compound & symmetry & case & experimental value & functional & remark & result \\
\hline
ThPtGe & P63mc & compare: mixture & - & PBEsol against the same mixture & - & E(compound) − E(competing-phase mixture) in PBEsol -75 meV atom⁻¹ \\
Cu$_3$VO$_4$ (copper(I) vanadate) & C2/c & - & - & DFT (r2SCAN) & - & heat of formation -1.36 eV per atom \\
CaCdSSe & Pmm2 & - & - & revPBE & - & average volume per atom 31.7 Å³/atom \\
ThSbAs & P4/nmm & - & - & DFT (PBEsol) & - & ρ$_{ph}$(300 K) along the most conductive axis 12.50 uOhm cm; electrical resistivity anisotropy ratio (max/min) 1.84; phonon contribution to the electrical resistivity at 77 K (Ziman formula) 2.59 uOhm cm; temperature coefficient of the phonon-limited resistivity at 300 K 0.35 % per K; Drude transport lifetime τ$_{tr}$ at T = 300 K 13.8 fs; plasma frequency (PBEsol) 4.91 eV \\
CuTiS$_2$ & P$\bar{3}$m1 & - & - & DFT (PBEsol) & - & in-plane ρλ product 9.055 10⁻¹⁶ Ω m²; product of resistivity and electron mean free path along the c direction 34.02 10⁻¹⁶ Ω m² \\
Li$_3$Ca$_4$Y$_2$Al$_9$ & R$\bar{3}$m & - & - & DFT (r2SCAN) & - & calculated density 2.61 g/cm³; E$_{compound}$ − E$_{competing}$ phases 32 meV atom⁻¹; cohesive energy of the solid 3.30 eV per atom; DOS at the Fermi level 0.53 per eV per atom \\
CaAu$_5$ & F$\bar{4}$3m & - & - & SCAN & - & density of electronic states g(E) within roughly 0.2 eV on either side of the Fermi level 0.292 states/eV per atom \\
CsSbF6 & P3m1 & - & - & a learned potential, harmonic, on a structure that the potential relaxed and DFT didn't & - & lowest Γ-point optical phonon frequency from a machine-learned potential (negative if imaginary) 13 cm-1; MLIP highest zone-center phonon frequency without the non-analytical correction 669 cm-1; minimum phonon frequency over cell-doubling q-points with a machine-learned interatomic potential (negative values denote imaginary frequencies) 11 cm-1; frequency of the most unstable phonon mode with a machine-learned interatomic potential (negative, or 0 if all modes are stable) 0 cm-1; highest phonon wavenumber calculated with a machine-learning force field 701 cm-1; average phonon frequency from a machine-learning interatomic potential 273 cm-1 \\
CsHfF$_5$ & P4/m & - & - & r²SCAN+rVV10 & - & lowest optical phonon frequency at Γ 64 cm-1; frequency of the highest optical mode at the Γ point (LO–TO splitting included) 608 cm-1 \\
NaSrPd$_4$ & Cmmm & - & - & DFT (r2SCAN) & - & average volume per atom 20.3 Å³/atom \\
Heusler ScPt$_2$Sn & - & - & - & DFT (r2SCAN) & - & theoretical band gap 0.00 eV \\
LiPd$_2$Cu & P4/mmm & - & - & phonons alone in r²SCAN, at 300 K & - & electron λ$_{mfp}$ (300 K, r2SCAN) 37.4 nm \\
KNiSnO4 & C2 & - & - & r²SCAN+U & - & heat of formation -1.60 eV per atom \\
alpha-bismuth ferrite & - & - & ordered moment = 3.8 μB (for Fe, approximate) & DFT (r2SCAN) & not the ground state & maximum spin magnetic moment on a single atom 3.863 μ_B \\
EuAuSi & Imm2 & - & - & DFT (r2SCAN) & - & heat of formation -0.76 eV per atom \\
allabogdanite (Fe2P) & Pnma & - & Fe2P (P-62m): ordered moment = 0.92 μB (single crystal, for Fe, 77 K, polarized neutron diffraction at liquid-nitrogen temperature), net moment = 0.98 μB/atom (by magnetisation measurements, on a single crystal) & DFT (PBE) & - & largest site-resolved magnetic moment 1.56 μ_B; μ$_{0M}$ 0.60 T; spin polarization ratio at the Fermi energy (absolute value) 6 %; magnetic energy difference ΔE = E$_{other}$ − E$_{FM}$ (lowest-energy other order) 82 meV per magnetic atom \\
Na$_3$Mn$_3$BiP$_2$ & C2/m & - & - & r²SCAN+rVV10 & - & calculated density 4.45 g/cm³ \\
ordered Zn$_{0.75}$Hg$_{0.25}$S & P$\bar{4}$3m & - & - & Stillinger-Weber (force field) & - & average volume per atom 21.2 Å³/atom \\
LiAgO$_2$ & Cm & - & - & r²SCAN+rVV10 & - & magnetic moment 0.00 μB per atom \\
ZrWN & P3m1 & on the lattice of ZrWC & - & DFT (r2SCAN) & - & in-plane ρλ product 12.30 10⁻¹⁶ Ω m²; product of resistivity and electron mean free path along the c direction 10.34 10⁻¹⁶ Ω m² \\
CsNbI3 & P63/mmc & - & - & hybrid DFT (HSE06) & - & largest site-resolved magnetic moment 1.95 μ_B; μ$_{0M}$ 0.00 T; magnetic energy difference ΔE = E$_{other}$ − E$_{FM}$ (lowest-energy other order) -225 meV per magnetic atom \\
Li2MgPt3O8 & R-3m & - & - & the RPA on the volume (on PBEsol's orbitals) & - & V$_0$ (RPA) 11.34 Å³/atom \\
antifluorite magnesium silicide & - & - & shear modulus = 47.6 GPa (Voigt average from measured stiffnesses), Young's modulus = 120 GPa (antifluorite), C11 = 121 GPa (single crystal, 298 K, adiabatic), C12 = 22 GPa (300 K), C44 = 46.4 GPa, Poisson's ratio = 0.18 & DFT (PBE) & - & G$_{VRH}$ 45.75 GPa; Young's modulus (Voigt–Reuss–Hill average) 107.3 GPa; C$_{11}$ 116.9 GPa; C$_{12}$ 23.53 GPa; C$_{44}$ 45.13 GPa; Voigt-Reuss-Hill Poisson ratio ν$_{VRH}$ 0.173 \\
PbSi$_2$Ge$_3$ & Imm2 & - & - & SevenNet-0 (machine-learned potential) & - & average volume per atom 25.6 Å³/atom \\
Ag$_2$CdTeI$_2$ & Imm2 & - & - & r²SCAN+rVV10 & - & heat of formation -0.32 eV per atom \\
Rb$_2$NiAuF$_6$ & P4/mmm & - & - & r²SCAN+U & - & calculated density 5.66 g/cm³; E$_{compound}$ − E$_{competing}$ phases 90 meV atom⁻¹ \\
ScInGaN$_3$ & P3m1 & +1.5% (0001) biaxial strain & - & DFT (PBEsol) & doubtful & avg. in-plane stress (+ = tension) 6.662 GPa \\
Ta2O5 & Cmmm & (010) surface, 13.1 Å film & bulk Ta2O5 (Amm2): band gap = 4.0 eV (powder, diffuse reflectance) & RPBE & - & theoretical band gap 0.92 eV \\
LiRhRuI$_6$ & Fdd2 & - & - & r²SCAN+rVV10 & - & heat of formation -0.43 eV per atom \\
ThB6 & Pm-3m & - & - & DFT (PBEsol) & - & bulk resistivity at room temperature 5.8 uOhm cm \\
Sc$_3$FeC$_4$ & Immm & - & - & DFT (PBE) & - & largest site-resolved magnetic moment 0.74 μ_B; μ$_{0M}$ 0.00 T; spin polarization ratio at the Fermi energy (absolute value) 0.0 %; magnetic energy difference ΔE = E$_{other}$ − E$_{FM}$ (lowest-energy other order) -8 meV per magnetic atom \\
La$_7$Te$_8$ & Fm$\bar{3}$m & - & - & r²SCAN+rVV10 & - & calculated density 6.19 g/cm³; E$_{compound}$ − E$_{competing}$ phases 8 meV atom⁻¹; cohesive energy of the solid 5.16 eV per atom; DOS at the Fermi level 0.53 per eV per atom \\